1. Na2Ta3W6H11 (space group Imm2, no. 44): r²SCAN magnetic moment 0.0 Bohr magnetons per atom
2. LaVBN (space group P4/nmm, no. 129): r²SCAN (remark: doubtful) lowest Γ-point phonon frequency excluding acoustic modes (imaginary reported as negative) 105.0 cm-1
3. CaPb3Br8 (space group R-3m, no. 166): r2SCAN+rVV10 density 5.24 g/cm3, E_hull (compound itself excluded from the hull) 33 meV per atom, E_coh 3.28 eV per atom
4. Tc3Co3BP2 (space group P-62m): PBE density 8.94 g/cm3, E_hull (compound itself excluded from the hull) 63 meV per atom, E_coh 5.87 eV per atom, N(E_F) 0.91 per eV per atom
5. LaN3 (space group C2/m, no. 12): r²SCAN ΔH_f -0.7 eV per atom
6. Li3Be2GeSi (space group R3m): r²SCAN atomic volume 14 Å³ per atom
7. AlB2-type YB2 (space group P6/mmm): PET-MAD-S 1.6 (machine-learned potential) atomic volume 12 Å³ per atom [experimental value: volume = 12.12 Å³/atom (diffraction)]
8. SrMg2N2 (space group P-3m1), -0.8% biaxial strain in the (0001) plane: PET-OMAD-S (machine-learned potential) atomic volume 14 Å³ per atom
9. NaPS2 (space group C2/c, no. 15): the Bethe-Salpeter equation (on r2SCAN's bands) lowest singlet exciton binding energy from the Bethe–Salpeter equation 0.764 eV, first bright exciton energy above S_1 0.000 meV, total oscillator strength of the first bright excitonic transition 0.99 per nm³, lowest bright exciton oscillator strength for optimally polarised light 3.0 per nm³, singlet–triplet energy gap ΔE_ST 204.5 meV
10. KLiBeO2 (space group C2/c): r²SCAN atomic volume 10 Å³ per atom
11. Cs2Ni(PO4)(OH) (space group P21/m, no. 11): r²SCAN atomic volume 16 Å³ per atom
12. ZnScGaO4 (space group R3m), temperature: 300, carriers: electrons, doping: 19: AMSET in r2SCAN μ_n at 300 K from AMSET 149 cm2/V·s, thermoelectric power from AMSET for 10¹⁹ electrons/cm³ at 300 K -138 μV K⁻¹, AMSET power factor at 300 K and optimal electron doping 3.7 μW/(cm K²)
13. Li2MnIn (space group Fm-3m): r²SCAN maximum atomic magnetic moment μ_max 4.30 μ_B, volume magnetization μ_0M 0.73 T, magnitude of the spin polarization at the Fermi level 38 %, energy of the lowest non-ferromagnetic order relative to the ferromagnetic state 50 meV per magnetic atom
14. Na2TiSi2O7·2H2O (space group C2, no. 5): r²SCAN density 2.65 g/cm3, E_hull (compound itself excluded from the hull) 17 meV per atom, E_coh 5.11 eV per atom
15. AgAuSn (space group I4/mmm): PET-OMAD-S (machine-learned potential) elastic constant C44 24.65 GPa, Hill-averaged Poisson ratio 0.394, speed of sound (longitudinal, polycrystalline) 3.178 km s⁻¹, transverse elastic wave velocity in the polycrystal 1.330 km s⁻¹, θ_D from the mean sound velocity 165.8 K
16. As2TeSe2 (space group P1, no. 1): r2SCAN+D4 density 4.75 g/cm3, E_hull (compound itself excluded from the hull) 49 meV per atom